DFT (PBEsol) run on KCsH2Cl4 [I422, No. 97] finished: theoretical band gap Eg = 5.32 eV
hybrid DFT (HSE06) run on Cd4Hg6GdLiTe4Se8 [P1, No. 1] finished: theoretical band gap Eg = 1.08 eV
r²SCAN+rVV10 run on AgTaO(SeO3)2 [Cmcm] finished: theoretical band gap Eg = 2.51 eV [observed: band gap = 3.55 eV (powder, 295 K, diffuse reflectance)]
hybrid DFT (HSE06) run on C16H15BrN2O2 [Cc] finished: theoretical band gap Eg = 2.13 eV